| Compound | Space group | System | Functional | Remark | Result | experiment |
|---|---|---|---|---|---|---|
| HgZnS2 | Pmn21 | F on S's site, site 2a at 0 0.11 0.61, in the growth that favours it most | r²SCAN with HSE06 band edges | - | midgap formation energy 0.49 eV | - |
| orthorhombic MnCo6Al5 | No. 65 | - | r2SCAN | - | B0 179 GPa | - |
| orthorhombic Ba3La | No. 25 | - | HSE06 | - | lowest q = 0 optical phonon frequency ν_opt (minus sign if imaginary) 23.20 cm^-1 | - |
| Sm2Te | R-3m | (0001) surface | the study of adsorption in HSE06+D4 (starting from r²SCAN's structures) | - | O adsorption energy (HSE06+D4) -3.74 eV; S adsorption energy (HSE06+D4) -4.57 eV; E_ads(O) − E_ads(S) (HSE06+D4) 0.832 eV | - |
| tetragonal LiGdCl4 | No. 88 | - | r2SCAN | - | opposite-spin valence band edge below the VBM 0.02 eV; energy separation between the spin-up and spin-down conduction band minima 1.27 eV | - |
| cubic CuFe2Se4 | No. 227 | - | r2SCAN | - | closest Cu–Se contact distance 2.36 angstrom; closest Fe–Se contact distance 2.50 angstrom | - |
| SnGe4O9 | C2 | holes | r²SCAN with spin–orbit coupling | - | (S²σ/τ)_max at T = 300 K 16 ×10¹⁰ W/(m K² s); (S²σ/τ)_max at T = 600 K 22 ×10¹⁰ W/(m K² s); (S²σ/τ)_max at T = 900 K 22 ×10¹⁰ W/(m K² s) | - |
| tetragonal RhIr2Cu | No. 99 | - | r2SCAN | - | ⟨V_Bader⟩(Rh) 14.1 Å3; ⟨V_Bader⟩(Ir) 14.6 Å3; ⟨V_Bader⟩(Cu) 10.5 Å3 | - |
| Rb4I2BrCl | P2/m | - | HSE06 | - | calculated E_gap 4.85 eV | - |
| trigonal K3LiBe2H8 | No. 164 | - | HSE06 | - | calculated E_gap 5.74 eV | - |
| orthorhombic Cs3KAu2O | No. 71 | - | r2SCAN | - | Cs 5p PDOS per atom integrated over occupied states 6.0; barycentre of the filled part of the Cs 5p band referenced to the valence band edge Ev -9.45 eV; K 3p PDOS per atom integrated over occupied states 6.0; barycentre of the filled part of the K 3p band referenced to the valence band edge Ev -14.48 eV; Au 5d PDOS per atom integrated over occupied states 10; barycentre of the filled part of the Au 5d band referenced to the valence band edge Ev -3.46 eV | - |
| hexagonal lanthanum pentanickel | No. 191 | - | LDA | - | shear modulus 68 GPa; Young's modulus 179 GPa | shear modulus = 62.34 GPa (polycrystal, 0 K, resonant ultrasound), Young's modulus = 162.8 GPa (0 K, resonant ultrasound) |
| triclinic KTe2F9 | No. 2 | - | r²SCAN+rVV10 | - | K 3p PDOS per atom integrated over occupied states 6.0; barycentre of the filled part of the K 3p band referenced to the valence band edge Ev -9.97 eV; Te 5s PDOS per atom integrated over occupied states 1.6; barycentre of the filled part of the Te 5s band referenced to the valence band edge Ev -7.40 eV; Te 5p PDOS per atom integrated over occupied states 1.5; barycentre of the filled part of the Te 5p band referenced to the valence band edge Ev -4.49 eV | - |
| rhombohedral zirconium disulfide | No. 166 | nanosheet, 5 layers | PET-OMat-S+D3(BJ) (machine-learned potential) | - | cleavage energy 0.42 J/m2 | - |
| Cs3Ac2NpTe6 | C2/m | - | r²SCAN+rVV10 | - | hole eff. mass (6° from a) 1.1 mₑ; hole effective mass along [010] 2.0 mₑ; hole eff. mass (6° from ab-plane normal) 5.7 mₑ | - |
| W(110)/BaO(001) | - | - | r²SCAN+rVV10 | this method failed a lab check: a work of adhesion's change between two substrates | work of separation W_sep 1.40 J/m2; interfacial work of adhesion (bounded above by 2γ of the metal) 1.40 J/m2; contact angle θ 130 ° | - |
| trigonal strontium phosphide | No. 164 | neutral H(i), 30-atom cell | r2SCAN | doubtful: it relaxed to a cell whose proportions differ from the given one's by over 8% | calculated largest spacing between adjacent energy levels near the Fermi level 1.616 eV; calculated energy of the lowest unoccupied state relative to the highest occupied state 0.000 eV | - |
| tetragonal ZrTa2PdZn2 | No. 107 | - | r²SCAN+D3(BJ)-ATM | - | V/N 16.7 A^3/atom | - |
| orthorhombic Cu2SiS3 | No. 44 | - | r²SCAN with spin–orbit coupling | The undoped crystal's own electrons and holes change the coefficient by 10 μV/K or more up to 10¹⁹ per cm³ at 600 K and up to 10²⁰ at 900 K, and the second set's often at heavier doping and lower temperature too. Those values, of which some even have their sign reversed, hang on the gap, and on giving electrons and holes the same relaxation time. r2SCAN usually makes a gap too narrow. HSE06 gives these bands a gap of 1.14 eV | intrinsic σ/τ along c at 300 K 0.00046 ×10¹⁸ per Ω m s; intrinsic σ/τ along c at 600 K 0.063 ×10¹⁸ per Ω m s; intrinsic σ/τ along c at 900 K 0.38 ×10¹⁸ per Ω m s | - |
| hexagonal TiNiAs | No. 194 | on the lattice of HfNiAs | PBEsol+DMFT | - | largest persistent d-electron local moment in the paramagnet 0.223 μB; max. d-shell μ_inst 1.627 μB; mass enhancement m*/m 1.286 | - |
| hexagonal YPdPtIn | No. 186 | - | r2SCAN | - | B0 122 GPa | - |
| La2Ti2O7 on a GaN substrate | - | - | r²SCAN with hybrid band edges | a learned potential made the glass | valence-edge offset (barrier for holes from the semiconductor into the insulator) 0.652 eV | - |
| orthorhombic Sc2Sn3N4 | No. 25 | - | r²SCAN+rVV10 | - | E_f -0.94 eV/atom | - |
| 4H-silicon carbide | - | Al(i) migration, q=+3 | HSE06 | - | migration energy for two-dimensional diffusion in the (0 0 1) plane 2.42 eV | - |